| crystal | symmetry | case | method | remark | result | measured |
|---|---|---|---|---|---|---|
| tetragonal In2AgSc | #123 | - | DFT-r2SCAN | - | interband imaginary permittivity ε″ at 3 eV 13; interband imaginary permittivity ε″ at 5 eV 7.7 | - |
| orthorhombic Cu4Bi4S9 | #62 | - | DFT-HSE06 | - | calculated lowest direct bandgap 1.55 eV; calculated Eg (with SOC) 0.98 eV; calculated minimum direct band gap with spin-orbit coupling 0.98 eV | - |
| monoclinic Sr3Si2As4 | #15 | Ge substitutional on As, site 8f at 0.25 0.2 0.28, in the growth that favours it most | r2SCAN+rVV10 with HSE06 band edges | further charges may be stable | E_form (EF at midgap) 0.99 eV | - |
| trigonal Cd2RbCs3H8 | #164 | - | DFT-r2SCAN | - | electron effective mass in the ab plane 0.55 m_e; me* along c 0.49 m_e | - |
| HfZr4S3Se7 | P3m1 | +2% uniaxial strain along [11-20] | rVV10 | - | softest optical mode frequency at q = 0 (negative if unstable) 13.27 1/cm | - |
| tetragonal Ag2BeGeS4 | #82 | +2.25% shear strain between [110] and [001] | r2SCAN+D3(BJ)-ATM | - | relative permittivity εr (electronic contribution, averaged over directions) 6.456; direction-averaged n(0) 2.541 | - |
| orthorhombic MnZnO3 | #62 | - | r2SCAN+U | - | mean Bader effective charge QB of Zn 1.34 e; mean Bader effective charge QB of Mn 2.01 e; mean Bader effective charge QB of O -1.12 e | - |
| 3C-SiC | - | defect pair of an Al substitutional on Si and a vacancy on the C sublattice | DFT-r2SCAN | - | (+1/0) donor level above the valence band 1.65 eV | - |
| 1T-PdTe2 | - | - | HSE06+D3(BJ) | - | cell volume per atom 22.8 Å³ per atom | volume 23.90 Å³/atom (113 K, diffraction) |
| trigonal AlAg6Y2 | #164 | - | DFT-r2SCAN | - | lightness (L*) 90; CIELAB a* -4; yellowness (b*) 13; CIELAB chroma 13 | - |
| orthorhombic Li2Si3O7 | #57 | - | DFT-HSE06 | - | a-axis length 5.987 Å; b-axis length 4.891 Å; c 19.70 Å; crystallographic density Dx 2.419 g/cm³; mean NN distance 1.656 Å; shortest O–neighbor distance in the first coordination shell 1.579 Å | a = 5.997, b = 4.869, c = 19.648 Å (298 K, diffraction, on the paper's own axes) |
| triclinic NiZnP2O7 | #2 | - | r2SCAN+U | - | energy separation to the next valence band of the same spin 0.01 eV | - |
| tetragonal Cs2N3Cl | #127 | - | DFT-HSE06 | doubtful | me* 0.69 m_e | - |
| NaOsF8 | P4/nmm | - | DFT-HSE06 | - | calculated lowest direct bandgap 2.85 eV | - |
| tetragonal zircon VBiO4 | #141 | - | PBE+D3 | - | rigidity modulus μ of the isotropic aggregate 35.4 GPa; polycrystalline Young's modulus E 96.6 GPa; ν (polycrystalline) 0.363; elastic modulus C11 198 GPa; elastic modulus C12 41.2 GPa; elastic modulus C13 85.3 GPa | - |
| monoclinic In4Au2Ba3 | #12 | - | DFT-r2SCAN | - | interband imaginary permittivity ε″ at 3 eV 12; interband imaginary permittivity ε″ at 5 eV 5.1 | - |
| orthorhombic Sb2S3(100)/orthorhombic BaB2Se6(001) | - | - | r2SCAN+rVV10 with HSE06 band edges | - | band offset VBM(Sb2S3) − VBM(BaB2Se6) 0.255 eV; band offset CBM(Sb2S3) − CBM(BaB2Se6) -0.551 eV | - |
| triclinic KNiH9C2O10 | #2 | - | r2SCAN+U | - | effective mass of holes at an angle of 11° to [101] 1.3 m_e; effective mass of holes at an angle of 2° to [11−1] 4.6 m_e; effective mass of holes at an angle of 10° to [1−10] 9.5 m_e | - |
| (101)-oriented tetragonal Fe4MnSiB2 surface | #140 | a half layer of Si termination above Fe | DFT-r2SCAN | - | work function Φ 4.40 eV | - |
| hexagonal Ni3Y2Ge | #194 | - | DFT-r2SCAN | - | interband imaginary permittivity ε″ at 0.5 eV 52; interband imaginary permittivity ε″ at 0.75 eV 42; interband imaginary permittivity ε″ at 1 eV 33; interband imaginary permittivity ε″ at 1.25 eV 33; interband imaginary permittivity ε″ at 1.5 eV 28; interband imaginary permittivity ε″ at 2 eV 23 | - |
| (100)-oriented tetragonal YCa3O4 surface | #139 | - | DFT-r2SCAN | - | surface formation energy 0.68 J m⁻² | - |
| tetragonal Zn3CuLa2Ge4 | #115 | - | DFT-r2SCAN | - | electric field gradient Vzz at La 3.43 ×10²¹ V/m²; La quadrupolar asymmetry parameter ηQ 0.54; La NQCC (absolute value) 17.1 MHz; highest NQR transition frequency for La 3.55 MHz; electric field gradient Vzz at Cu -1.78 ×10²¹ V/m²; Cu quadrupolar asymmetry parameter ηQ 0.00 | - |
| Cd0.114Mg0.886Se | #216 | random alloy | DFT-HSE06 | - | calculated Eg (with SOC) 3.21 eV; calculated Eg bowing factor 0.95 eV | - |
| monoclinic InAgCu3 | #8 | at 20 GPa | PBEsol+SOC | - | DOS within ~0.2 eV of EF 0.268 states/eV per atom | - |